Calculated properties

Crystal	Space group	Case	Functional	Remark	Result	lab value
C3H5CuN4S	P2_1/c	-	r2SCAN+rVV10	-	shear modulus 11.5 GPa; tensile modulus 29.1 GPa; lateral contraction ratio ν 0.27; volumetric mass density 2.26 g/cm³; bulk modulus B 19.0 GPa; universal elastic anisotropy index 1.7	-
Ta2O5	Pmmn	-	DD-r2SCANH with spin-orbit coupling	-	calculated electronic band gap 4.65 eV	Ta2O5 (phase not stated): band gap 4.2 eV (300 K)
CrKRbS3	C2/c	-	r2SCAN+rVV10 shifted to the HSE06 gap	-	calculated E_onset − E_g 0.09 eV; photon energy at which the direct absorption coefficient reaches 10 μm⁻¹ 1.99 eV; coefficient of direct absorption for 589 nm light 11 per μm; ideal solar cell efficiency for a 0.5 μm thick absorber with direct absorption only 28.9 %	-
Bi2CdCaBa	Cmc2_1	-	r2SCAN+rVV10	-	energy above the ground-state hull 0.0 meV/atom; energy of cohesion 3.10 eV per atom; volumetric mass density 6.84 g/cm³; DFT+SOC formation energy -0.909 eV per atom	-
IrPt2Sn4	R-3m	-	r2SCAN meta-GGA	-	plasma frequency ω_p 5.80 eV; root mean square (RMS) electron velocity on the Fermi surface 9.16 ×10⁵ m/s; λ × ρ_0 13.7 ×10⁻¹⁶ Ω m²; smallest principal plasma frequency 3.91 eV; largest principal plasma frequency 6.54 eV; resistivity scaling figure of merit ρλ for the best axis 10.8 ×10⁻¹⁶ Ω m²	-
Mn2CoGe	F-43m	Au substituting for Co, 1 in 8	r2SCAN meta-GGA	doubtful: the cells may be in different spin or electronic states, so their differences needn't come from the stated change	density of states within about 0.4 eV of the Fermi energy 0.513 states/eV per atom; electron spin polarization in an energy window around E_F -15.05 %; M_tot per cell 55.27 μB; maximum site-projected spin moment 3.785 μB	-
Sr2AtO6H	P1	-	r2SCAN meta-GGA	-	energy above the ground-state hull 58 meV/atom; volumetric mass density 5.61 g/cm³; DFT+SOC formation energy -1.511 eV per atom	-
BeAsBr	Cmcm	-	r2SCAN+rVV10	-	intralayer electron effective mass 0.20 m₀; m_e* (DOS) 0.41 m₀; effective density of states for electrons at T = 300 K 6.7e+18 cm⁻³; energy offset of the second conduction band from the first 0.21 eV; hole effective mass 0.65 m₀; intralayer hole effective mass 0.49 m₀	-
BiSbS3	R3m	-	r2SCAN+rVV10	-	shear modulus 22 GPa; tensile modulus 54 GPa	-
TiNb2WP4	Pmm2	-	r2SCAN meta-GGA	-	density of states within about 0.2 eV of the Fermi energy 0.269 states/eV per atom	-
Ti5Zn	P-6m2	-	r2SCAN-L	-	formation enthalpy 0.00 eV per atom	-
CdTe	P6_3/mmc	-	DFT (PBEsol)	-	V/N 27.4 Å^3/atom	CdTe (F-43m): volume 34.01 Å³/atom (diffraction)